PBEsol run on Pb3Zn2Sn3S8 (Cm) finished: volume = 23.1 Å³/atom
HSEsol run on double perovskite Ca2AlNbO6 finished: volume = 10.8 Å³/atom
r²SCAN run on antiperovskite rubidium auride oxide (Pm-3m) finished: volume = 33.4 Å³/atom; vs expt.: volume 33.29 Å³/atom (diffraction)
r²SCAN run on CaBi2O4 (C2/c) finished: volume = 17.7 Å³/atom
r²SCAN run on Cs2NaFeClF5 (I4mm) finished: volume = 18.9 Å³/atom
r²SCAN run on chalcopyrite copper aluminum selenide (I-42d) finished: volume = 21.6 Å³/atom; vs expt.: volume 21.54 Å³/atom (diffraction)
r²SCAN run on SrRh4Sb2 (P42/mnm) finished: volume = 19.0 Å³/atom
r2SCAN+rVV10 run on C15H12N2O2 (P-1) finished: volume = 9.4 Å³/atom
r²SCAN run on Zn2Sn3O8 (C2/m) finished: volume = 12.3 Å³/atom
r²SCAN run on Cu2SiSe1.125S1.875 (Cc), random solid solution finished: volume = 18.6 Å³/atom
r²SCAN run on Sc8Sb4S3 (R-3m) finished: volume = 22.6 Å³/atom
r²SCAN run on Fe2Co3Ga (P-3m1) finished: volume = 11.4 Å³/atom
r²SCAN run on Ti2Pt2InSb (I-42d) finished: volume = 19.8 Å³/atom
MACE-MPA-0 (machine-learned potential) run on MnPd5 (Amm2), +0.75% uniaxial strain along [100] finished: volume = 15.6 Å³/atom
HSEsol run on Ag24FeSb7O32 (P1) finished: volume = 13.4 Å³/atom
r²SCAN run on Ta6PdGa (Pm-3) finished: volume = 17.3 Å³/atom
r2SCAN+U run on Ba2LaCu2NbO8 (I4/mcm) finished: volume = 13.6 Å³/atom
r²SCAN run on BaNi2SbAs (I4mm) finished: volume = 21.9 Å³/atom
r2SCAN+D3(BJ) run on WTi3Se8 (P-6m2) finished: volume = 21.7 Å³/atom
PET-OMAD-S (machine-learned potential) run on Mo2RhIr (Pmmm) finished: volume = 14.4 Å³/atom
HSEsol run on ordered TaVGe0.5Si0.5 (P4mm) finished: volume = 14.4 Å³/atom
r²SCAN run on Ca3SeTe2 (P-3m1) finished: volume = 30.4 Å³/atom
PBEsol run on BaAgSeF (P4/nmm), +1% uniaxial strain along [100] finished: volume = 21.5 Å³/atom
r2SCAN+rVV10 run on MnNBr (Pmmn) finished: volume = 16.6 Å³/atom